Volume, by material and method

simmonsite Na2LiAlF6: calculated: r2SCAN+rVV10 10.18 Å³/atom; r²SCAN 10.34 Å³/atom; AFQMC on the volume (with the RPA's size correction and r2SCAN's curve) 10.39 Å³/atom; GGA-PBE 11.02 Å³/atom; PBE0 10.57 Å³/atom; the RPA on the volume (on PBEsol's orbitals) 10.47 Å³/atom | lab: 10.63 Å³/atom (293 K, diffraction)
Ba2FeUO6 (Fm-3m): calculated: GGA-PBE 15.04 Å³/atom; r2SCAN+U 14.72 Å³/atom; r²SCAN 14.66 Å³/atom | lab: 14.61 Å³/atom (diffraction)
C20H6F8N6O6 (P-1): calculated: r2SCAN+rVV10 10.56 Å³/atom | lab: 11.23 Å³/atom (173 K, diffraction)
C2H5N4O3PZn (P21/c): calculated: r2SCAN+rVV10 10.78 Å³/atom | lab: 11.30 Å³/atom (298 K, diffraction)
jeremejevite (Al6(BO3)5F3): calculated: r²SCAN 8.94 Å³/atom | lab: 8.94 Å³/atom (diffraction)
CeB4O6(OH)2Cl (Cc): calculated: r2SCAN+U 10.76 Å³/atom | lab: 10.78 Å³/atom (295 K, diffraction)
(C6H10N2)(ClO4)2 (P-1): calculated: r2SCAN+rVV10 9.51 Å³/atom | lab: 9.88 Å³/atom (273 K, diffraction)
Fe3O2(BO3) ludwigite (Pbam): calculated: r2SCAN+U 10.02 Å³/atom | lab: 10.14 Å³/atom (diffraction)
Fe3(SO4)4·2H2O (P21/c): calculated: r2SCAN+U 10.72 Å³/atom | lab: 10.63 Å³/atom (diffraction)
KU2Se6 (Immm): calculated: r²SCAN 27.77 Å³/atom; GGA-PBEsol 25.77 Å³/atom; MACE-MPA-0 (machine-learned potential) 27.53 Å³/atom; r2SCAN+rVV10 27.11 Å³/atom; GGA-PBE 27.61 Å³/atom | lab: 27.17 Å³/atom (153 K, diffraction)
C26H12F2N2O4 (P21/c): calculated: r2SCAN+D3(BJ) 10.06 Å³/atom; HSE06+D3 10.35 Å³/atom; r2SCAN+D3(BJ)-ATM 10.18 Å³/atom | lab: 10.64 Å³/atom (295 K, diffraction)
Na2CdGe2S6 (Cc): calculated: GGA-PBE 25.37 Å³/atom; r²SCAN 24.39 Å³/atom; PBE0 24.78 Å³/atom; r2SCAN-L 24.17 Å³/atom; vdW-DF2 26.07 Å³/atom; GGA-PBEsol 23.92 Å³/atom; HSE06+D3 22.89 Å³/atom; HSE06 24.6 Å³/atom | lab: 23.99 Å³/atom (296 K, diffraction); 23.93 Å³/atom (293 K, diffraction)
LiFe5O8 (P4332): calculated: r2SCAN+U 10.37 Å³/atom; r²SCAN 10.21 Å³/atom | lab: 10.28 Å³/atom (diffraction); 10.32 Å³/atom (diffraction)
NaLiB2N2H10 (P-1): calculated: r²SCAN 8.71 Å³/atom; r2SCAN+rVV10 8.27 Å³/atom | lab: 9.06 Å³/atom (296 K, diffraction)
Te2Br (Pnma): calculated: r2SCAN+rVV10 33.35 Å³/atom | lab: 31.98 Å³/atom (diffraction)
RbZn4(BO3)3 (P2/c): calculated: r²SCAN 12.78 Å³/atom | lab: 12.80 Å³/atom (diffraction)